DFT results

Q: What does HSE06 give for the (112̄0) face of SnSrO₃ (R3̄c) (film thickness 8.6 Å)?
A: The calculated energy band gap is 2.99 eV.
In the lab, bulk SnSrO3 (perovskite, Pnma) shows an optical gap of 4.06 eV.

Task: estimate the r2SCAN result for ScNbN2 (I41/amd).
Answer: calculated energy band gap 0.00 eV

Q: What does HSE06 give for FeLiN (Pnma)?
A: The calculated energy band gap is 0.82 eV.

Task: estimate the r2SCAN+rVV10 result for HgAuSr₂ (Fm3̄m).
Answer: calculated energy band gap 0.00 eV

Q: What does HSE06 give for PbLi₂GeS₃Se (Cm) (-2% (010) biaxial strain)?
A: The calculated energy band gap is 2.77 eV.

Q: What does HSE06 give for LiY4CuO8 (Cmmm)?
A: The calculated energy band gap is 2.10 eV.

Q: What does HSE06 give for CuFeAsO6 (C2/c)?
A: The calculated energy band gap is 2.16 eV.

Q: What does HSE06 give for TiFeKSe₃ (P2₁/m)?
A: The calculated energy band gap is 1.05 eV.

Task: estimate the HSE06 result for C₈H₇EuO₉S (P1̄).
Answer: calculated energy band gap 2.68 eV

Task: estimate the B3LYP result for zinc-blende BP (F4̄3m) (r²SCAN-relaxed geometry).
Answer: calculated energy band gap 2.65 eV
When BP (F-43m) is measured, the band gap is 2.1 eV.

Task: estimate the HSE06 result for Ti₄BaO₉ (Pmmn).
Answer: calculated energy band gap 4.43 eV
In experiments on it, the band gap is 3.7 eV.

Q: What does HSE06 give for chalcopyrite GaCuSe₂ (+1.6% (110) biaxial strain)?
A: The calculated energy band gap is 1.34 eV.
Experimentally, unstrained GaCuSe2 (chalcopyrite, I-42d) has a band gap of 1.7 eV (direct).

Q: What does HSE06+D3(BJ) give for C₁₂H₁₂Br₄CuN₂ (P1̄) (pressurized to 2 GPa)?
A: The calculated energy band gap is 0.00 eV.

Task: estimate the HSE06 result for Y₆Te₅Se (C2/m).
Answer: calculated energy band gap 0.00 eV

Task: estimate the HSE06 result for Ba4RuH10 (Cmmm).
Answer: calculated energy band gap 1.78 eV

Q: What does HSE06 give for InTl₂NaCl₄ (P2/m)?
A: The calculated energy band gap is 2.03 eV.

Q: What does HSE06 give for K2S (Amm2)?
A: The calculated energy band gap is 3.24 eV.

Task: estimate the HSE06 result for C₅H₁₀Cl₃MoO₂ (P1̄).
Answer: calculated energy band gap 2.80 eV

Task: estimate the HSE06 result for HfGe₄O₁₀ (Pnnm).
Answer: calculated energy band gap 4.92 eV

Task: estimate the r2SCAN result for La₄Si₄O₁₃ (P1̄).
Answer: calculated energy band gap 4.43 eV

Q: What does CAM-B3LYP give for BaLaFeSnO6 (Pc) (on the lattice of SrLaFeSnO6)?
A: The calculated energy band gap is 6.27 eV.

Task: estimate the HSE06 result for K5Na2LiSi8 (P212121).
Answer: calculated energy band gap 2.23 eV

Task: estimate the HSEsol result for Ti3Pt4 (I4/mmm) (-1.6% uniaxial strain along [100]).
Answer: calculated energy band gap 0.00 eV

Q: What does HSE06 give for Al₂MgBa₂As₄ (C2/m)?
A: The calculated energy band gap is 0.84 eV.